Computed values

- CaMg4Cu (Pmma): r2SCAN meta-GGA E_hull 25 meV per atom, cohesive energy (E_coh) 2.22 eV per atom, density of states at the Fermi energy 0.41 per eV per atom, bare electronic specific heat coefficient γ 5.82 mJ/(mol K²), crystallographic density Dx 2.40 g/cc
- TmIr3B2 (P6/mmm, No. 191): r2SCAN meta-GGA (remark: 4f levels left out) E_hull 5 meV per atom, density of states at the Fermi energy 0.28 per eV per atom, bare electronic specific heat coefficient γ 3.90 mJ/(mol K²), crystallographic density Dx 16.09 g/cc, heat of formation with spin-orbit effects included -0.751 eV per atom
- Fr2NaMnAs2 (Ibam, No. 72): r2SCAN+rVV10 E_hull 9 meV per atom, density of states at the Fermi energy 0.20 per eV per atom, bare electronic specific heat coefficient γ 2.88 mJ/(mol K²), crystallographic density Dx 5.84 g/cc, heat of formation with spin-orbit effects included -0.575 eV per atom
- Cu11Sb3-based alloy with site fractions of 10/22 Au on the Cu sublattice and 2/6 Zn on the Sb sublattice: r2SCAN meta-GGA (remark: it fails the test of stability) relative volume of formation -4.26 %, energy of formation ΔEf 0.00716 eV/atom, E_hull (compound itself excluded from the hull) 0.081 eV/atom
- Mg6In5Bi (Cmmm): r2SCAN meta-GGA E_hull 53 meV per atom, cohesive energy (E_coh) 2.16 eV per atom, density of states at the Fermi energy 0.38 per eV per atom, bare electronic specific heat coefficient γ 10.8 mJ/(mol K²), crystallographic density Dx 5.48 g/cc, heat of formation with spin-orbit effects included -0.114 eV per atom
- Ni4Au (R-3m, No. 166), under an applied pressure of 2 GPa: PBEsol+DMFT Sommerfeld coefficient γ 127.30 mJ/(mol K²)
- SrEuCdO2Cl2 (Cm, No. 8): r2SCAN meta-GGA E_hull 133 meV per atom, cohesive energy (E_coh) 4.32 eV per atom, density of states at the Fermi energy 0.15 per eV per atom, bare electronic specific heat coefficient γ 2.52 mJ/(mol K²), crystallographic density Dx 5.04 g/cc
- KNi(CO3)2 (R-3): r2SCAN+U E_hull 54 meV per atom, density of states at the Fermi energy 0.19 per eV per atom, bare electronic specific heat coefficient γ 4.4 mJ/(mol K²), crystallographic density Dx 2.97 g/cc
- La10Sn4O3 (I4/mmm, No. 139): r2SCAN meta-GGA E_hull 23 meV per atom, cohesive energy (E_coh) 5.17 eV per atom, density of states at the Fermi energy 0.87 per eV per atom, bare electronic specific heat coefficient γ 34.7 mJ/(mol K²), crystallographic density Dx 6.80 g/cc, heat of formation with spin-orbit effects included -1.591 eV per atom
- Ti3Pd (Pm-3n): PBEsol+DMFT Sommerfeld coefficient γ 20.844 mJ/(mol K²)
- rock-salt scandium antimonide (ScSb) (Fm-3m, No. 225): DFT (PBEsol) (remark: doubtful: differences from other cells or methods may come from unequal k-meshes, smearings or other settings) αV/3 (300 K) 11.61 10⁻⁶/K, heat-capacity-weighted average of the mode Grüneisen parameters at 300 K 1.548, isobaric heat capacity Cp at T = 300 K 48.48 J/(mol K), absolute entropy at 298.15 K 70.24 J/(mol K)
- Ru2HfAl (P4/mmm, No. 123): r2SCAN meta-GGA E_hull 4 meV per atom, cohesive energy (E_coh) 6.44 eV per atom, density of states at the Fermi energy 0.50 per eV per atom, bare electronic specific heat coefficient γ 4.72 mJ/(mol K²), crystallographic density Dx 11.22 g/cc, heat of formation with spin-orbit effects included -0.804 eV per atom
- CrO(OH) (Pmn21): r2SCAN+U heat capacity Cv at 50 K 2.4 J/(mol K), heat capacity Cv at 100 K 13.2 J/(mol K), heat capacity Cv at 200 K 38.4 J/(mol K), heat capacity Cv at 298 K 54.8 J/(mol K), heat capacity Cv at 600 K 77.2 J/(mol K), heat capacity Cv at 1000 K 88.4 J/(mol K)
- NbMo3 (P4/mmm, No. 123): PET-OMAD-S (machine-learned potential) absolute entropy at 298.15 K 115.68 J/(mol K)
- CaLa3 (P4/mmm, No. 123): r2SCAN meta-GGA E_hull 21 meV per atom, cohesive energy (E_coh) 3.45 eV per atom, density of states at the Fermi energy 1.19 per eV per atom, bare electronic specific heat coefficient γ 11.20 mJ/(mol K²), crystallographic density Dx 4.81 g/cc
- PbGe53 (F-43m, No. 216), element: Pb: r2SCAN, harmonic, at constant volume CV(298 K) from r2SCAN harmonic phonons 1242 J/(mol K)
- MgAu6Zn2 (P-3m1): r2SCAN meta-GGA E_hull 59 meV per atom, cohesive energy (E_coh) 3.03 eV per atom, density of states at the Fermi energy 0.26 per eV per atom, bare electronic specific heat coefficient γ 5.49 mJ/(mol K²), crystallographic density Dx 14.77 g/cc, heat of formation with spin-orbit effects included -0.234 eV per atom
- Ba2Au4SnGe3 (P-4m2): r2SCAN meta-GGA E_hull 15 meV per atom, cohesive energy (E_coh) 3.81 eV per atom, density of states at the Fermi energy 0.40 per eV per atom, bare electronic specific heat coefficient γ 9.5 mJ/(mol K²), crystallographic density Dx 9.83 g/cc, heat of formation with spin-orbit effects included -0.559 eV per atom
- Heusler TiFe2Al: PBEsol+DMFT Sommerfeld coefficient γ 19.816 mJ/(mol K²)
- CaPu2I6 (C2/m, No. 12): r2SCAN+rVV10 E_hull 33 meV per atom, cohesive energy (E_coh) 3.56 eV per atom, density of states at the Fermi energy 0.21 per eV per atom, bare electronic specific heat coefficient γ 4.41 mJ/(mol K²), crystallographic density Dx 5.86 g/cc, heat of formation with spin-orbit effects included -1.438 eV per atom
- Zr6AuTe2 (P-62m, No. 189): r2SCAN meta-GGA E_hull 0.0 meV per atom, cohesive energy (E_coh) 5.33 eV per atom, density of states at the Fermi energy 0.49 per eV per atom, bare electronic specific heat coefficient γ 10.35 mJ/(mol K²), crystallographic density Dx 8.29 g/cc, heat of formation with spin-orbit effects included -0.668 eV per atom
- Y2Mg3In4 (Cmce, No. 64): r2SCAN meta-GGA E_hull 95 meV per atom, cohesive energy (E_coh) 2.92 eV per atom, density of states at the Fermi energy 0.46 per eV per atom, bare electronic specific heat coefficient γ 9.81 mJ/(mol K²), crystallographic density Dx 5.34 g/cc
- HfRh2 (Pnma, No. 62): r2SCAN meta-GGA E_hull 19 meV per atom, cohesive energy (E_coh) 6.62 eV per atom, density of states at the Fermi energy 0.55 per eV per atom, bare electronic specific heat coefficient γ 3.93 mJ/(mol K²), crystallographic density Dx 13.45 g/cc, heat of formation with spin-orbit effects included -0.874 eV per atom
- KBiGeS4 (P21/c, No. 14): r2SCAN+rVV10 S_vib(50 K) 38.5 J/(mol K), S_vib(100 K) 96.6 J/(mol K), S_vib(200 K) 185.5 J/(mol K), S_vib(298 K) 247.1 J/(mol K), S_vib(600 K) 364.0 J/(mol K), S_vib(1000 K) 451.5 J/(mol K)
- hexagonal Ni3Sn, uniaxial [0001] strain of -2%: PBEsol+DMFT Sommerfeld coefficient γ 6.916 mJ/(mol K²); vs experiment: Ni3Sn (P63/mmc): Sommerfeld coefficient = 9 mJ/(mol K²) (from the heat capacity, on a polycrystal)
- W2N (ditungsten nitride) (P63/mmc, No. 194): r2SCAN meta-GGA heat capacity Cv at 50 K 12.6 J/(mol K), heat capacity Cv at 100 K 33.0 J/(mol K), heat capacity Cv at 200 K 52.8 J/(mol K), heat capacity Cv at 298 K 62.1 J/(mol K), heat capacity Cv at 600 K 71.1 J/(mol K), heat capacity Cv at 1000 K 73.5 J/(mol K)
- TiVO4 (Pmc21, No. 26): PBEsol+DMFT Sommerfeld coefficient γ 43.350 mJ/(mol K²)
- U2O(PO4)2 (Cmce): r2SCAN+U heat capacity Cv at 50 K 51 J/(mol K), heat capacity Cv at 100 K 114 J/(mol K), heat capacity Cv at 200 K 185 J/(mol K), heat capacity Cv at 298 K 226 J/(mol K), heat capacity Cv at 600 K 286 J/(mol K), heat capacity Cv at 1000 K 308 J/(mol K)
- KCu2PdBr8 (P-1, No. 2): r2SCAN+U+rVV10 E_hull 100 meV per atom, density of states at the Fermi energy 0.32 per eV per atom, bare electronic specific heat coefficient γ 9.1 mJ/(mol K²), crystallographic density Dx 4.33 g/cc
- RuNbO4 (P-421m, No. 113): PBEsol+DMFT Sommerfeld coefficient γ 12.846 mJ/(mol K²)
- Pd2Sn: r2SCAN meta-GGA relative volume of formation -12.17 %, energy of formation ΔEf -167.37 kJ/mol, E_hull (compound itself excluded from the hull) -7.44 kJ/mol, Young's modulus E 68.700 GPa, B 143.9 GPa, G 24.2 GPa
- Hf6ZrTiAs2 (P4/mmm, No. 123): PBEsol+DMFT Sommerfeld coefficient γ 21.86 mJ/(mol K²)